Crystal	Space group	Case	Method	Result	experiment
LiPd2Ga2	P-3m1	wavelength: 633, thickness: 10	PBE, from the optical spectrum	plasma energy of the free electrons 6.72 eV	-
Na2AgSbS3	P2_1/m	-	DD-r2SCANH with spin-orbit coupling	calculated band gap 3.3 eV	-
TiFe3	Pm-3m	-	r2SCAN	largest atomic moment 2.49 μB; magnetisation 1.35 T; size of the spin polarisation at Fermi level 93 %	-
ordered Si0.5Ge0.5	P-6m2	-	GW (G0W0@PBE)	calculated smallest direct gap 1.111 eV	-
Pb(OH)2	Fdd2	-	r2SCAN+rVV10	highest vibration at Γ, without the longitudinal shift 3550 cm⁻¹; strongest Raman line between 120 and 400 cm⁻¹ 165 cm⁻¹; scattering efficiency of the strongest Raman line between 120 and 400 cm⁻¹ 96.8 10⁻⁹ per cm and steradian; scattering efficiency of all the Raman lines between 120 and 400 cm⁻¹, longitudinal ones aside 291.0 10⁻⁹ per cm and steradian; share of the strongest Raman line between 120 and 400 cm⁻¹ in the spectrum's area 12 %	-
chalcopyrite ZnSnP2	-	-	r2SCAN+rVV10	density-of-states mass of the electrons 0.11 mₑ; electron mass in the lightest direction 0.11 mₑ; electron mass in the heaviest direction 0.12 mₑ; electrons' distance to the next band at their edge 0.28 eV; density-of-states mass of the holes 1.29 mₑ; hole mass in the lightest direction 0.40 mₑ	-
Sn	Ia-3	-	r2SCAN	calculated band gap 0.0 eV	Sn (α, Fd-3m): band gap 0.0 eV (300 K)
LiVB4	P6/mmm	-	r2SCAN	calculated band gap 0.0 eV	-
BaSr2Te4	Immm	-	r2SCAN+rVV10	calculated least direct gap 1.51 eV	-
K5Mo11O31	P2	-	r2SCAN+U	density 4.71 g/cm³; energy above competing phases 55 meV/atom; states at Fermi level 0.04 per eV per atom	-
ordered Cs0.5K0.5I	R-3m	-	HSE06	calculated least direct gap 4.94 eV	-
ScMgTl	Cmmm	-	r2SCAN	formation energy -0.2 eV per atom	-
RuMo	R-3m	-	PBEsol	calculated band gap 0.0 eV	Mo0.5Ru0.5 (alloy): band gap 0 eV (a metal, no gap)
KCrF3	Pnma	-	r2SCAN+rVV10	density 3.46 g/cm³; energy above competing phases 72 meV/atom; cohesive energy 4.37 eV/atom	-
rock-salt ScAs	Fm-3m	-	PET-OMAD-S (machine-learned potential)	volume 20 Å³ per atom	volume 20.39 Å³/atom (diffraction)
pilsenite (Bi4Te3)	-	-	rev-vdW-DF2	density 8.08 g/cm³; energy above competing phases 37 meV/atom; states at Fermi level 0.03 per eV per atom	density 8.45 g/cm³ (pilsenite)
Co3NiGe2Si2	Pm	-	PET-OMat-S (machine-learned potential)	lowest optical phonon at the zone centre (negative if imaginary) 126.3 cm⁻¹	-
AsPO4	Cm	-	r2SCAN	magnetic moment 0.0 μB per atom	-
C8H6O4S2	P-1	-	r2SCAN+D4	volume 11 Å³ per atom	-
Gd2IrGe	Amm2	-	r2SCAN	density 10.58 g/cm³; energy above competing phases 10 meV/atom; cohesive energy 5.63 eV/atom; states at Fermi level 0.59 per eV per atom	-
YbIBr	P3m1	-	r2SCAN+rVV10	density 5.99 g/cm³; energy above competing phases 1 meV/atom; cohesive energy 3.68 eV/atom	-
TlYS2	R-3m	-	r2SCAN+rVV10	formation energy -1.7 eV per atom	-
Mo3SbS3	R-3	-	r2SCAN+rVV10	volume 19 Å³ per atom	-
KYO2	P63/mmc	-	HSE06	calculated least direct gap 5.71 eV; density 4.14 g/cm³; energy above competing phases -122 meV/atom	-